Calculated properties

compound, space group, theory, remark, result, lab value
Ra2Cu2NpS5, C2/m, HSE06, -, calculated direct gap E_g^dir 1.85 eV, -
CuNpBr6, No. 5, HSE06, -, calculated direct gap E_g^dir 1.66 eV, -
NaBiMgCl6, No. 163, HSE06, -, calculated direct gap E_g^dir 5.01 eV; calculated fundamental gap including spin–orbit effects 3.92 eV; calculated minimum direct band gap with spin-orbit coupling 3.97 eV, -
titanium sesquioxide, No. 15, r2SCAN+U, -, calculated direct gap E_g^dir 0.88 eV, -
RaTiSi3O9, No. 188, r2SCAN, -, calculated direct gap E_g^dir 3.67 eV; calculated fundamental gap including spin–orbit effects 3.67 eV, -
C7H4N2O2, No. 19, r2SCAN+rVV10, -, calculated direct gap E_g^dir 2.96 eV, -
Dy2MgHfO6, No. 14, r2SCAN, 4f levels left out, calculated direct gap E_g^dir 5.60 eV, -
LiNpSn2Cl8, No. 2, HSE06, -, calculated direct gap E_g^dir 3.39 eV, -
Cs2V2O6·H2O, No. 57, HSE06, -, calculated direct gap E_g^dir 4.70 eV; calculated fundamental gap including spin–orbit effects 4.70 eV, -
SrCdP2O7, No. 14, HSE06, -, calculated direct gap E_g^dir 5.68 eV; calculated fundamental gap including spin–orbit effects 5.68 eV, -
Nd2Pt2O7, Fd-3m, HSE06, 4f levels left out, calculated direct gap E_g^dir 3.14 eV; calculated fundamental gap including spin–orbit effects 2.60 eV, -
Ba2MnS3, No. 62, HSE06, -, calculated direct gap E_g^dir 2.78 eV, -
PbMgMnCl6, No. 163, HSE06, -, calculated direct gap E_g^dir 4.71 eV; calculated fundamental gap including spin–orbit effects 3.77 eV, -
TlPbScCl6, P-31c, HSE06, -, calculated direct gap E_g^dir 4.55 eV; calculated fundamental gap including spin–orbit effects 4.13 eV; calculated minimum direct band gap with spin-orbit coupling 4.18 eV, -
Ni3PdO6, No. 146, HSE06, -, calculated direct gap E_g^dir 1.69 eV, -
BaSrMgAsP, No. 36, HSE06, -, calculated direct gap E_g^dir 1.72 eV; calculated fundamental gap including spin–orbit effects 1.59 eV, -
PtTeIBr, No. 11, r2SCAN+rVV10, -, calculated direct gap E_g^dir 0.82 eV; calculated fundamental gap including spin–orbit effects 0.10 eV, -
Ag5ClF4, No. 87, r2SCAN, -, calculated direct gap E_g^dir 0.75 eV, -
In2IrO6, No. 136, HSE06, -, calculated direct gap E_g^dir 1.33 eV, -
Fe2SbBr8, No. 12, r2SCAN+U+rVV10, -, calculated direct gap E_g^dir 0.39 eV; calculated fundamental gap including spin–orbit effects 0.29 eV, -
ScOsH5, No. 63, HSE06, -, calculated direct gap E_g^dir 2.31 eV; calculated fundamental gap including spin–orbit effects 1.98 eV; calculated minimum direct band gap with spin-orbit coupling 2.16 eV, -
magnesium sulphide, No. 216, RPBE, -, calculated direct gap E_g^dir 3.45 eV, -
Mn5(HAsO4)2(AsO4)2·10H2O, No. 2, r2SCAN+U, -, calculated direct gap E_g^dir 3.02 eV, -
BaCuInF7, No. 15, r2SCAN, -, calculated direct gap E_g^dir 2.21 eV, -
Rb2As3, Fmmm, HSE06, -, calculated direct gap E_g^dir 0.94 eV; calculated fundamental gap including spin–orbit effects 0.93 eV, -
Tl2SiO5, No. 58, HSE06, -, calculated direct gap E_g^dir 2.08 eV, -
CdSb2O6, No. 136, r2SCAN, -, calculated direct gap E_g^dir 1.07 eV, -
Ca2ZnAsN, No. 11, HSE06, -, calculated direct gap E_g^dir 1.65 eV; calculated fundamental gap including spin–orbit effects 1.45 eV, -
dilithium tetrachlorocuprate(II), No. 12, r2SCAN+U, -, calculated direct gap E_g^dir 1.68 eV, -
Sm4Si2O7Se3, No. 141, HSE06, 4f levels left out, calculated direct gap E_g^dir 3.25 eV, -
stannite CCdTS, -, HSE06, -, calculated direct gap E_g^dir 1.09 eV, band gap 1.45 eV
C13H10Br2N2O, P21212, HSE06, -, calculated direct gap E_g^dir 4.68 eV; calculated fundamental gap including spin–orbit effects 4.52 eV, -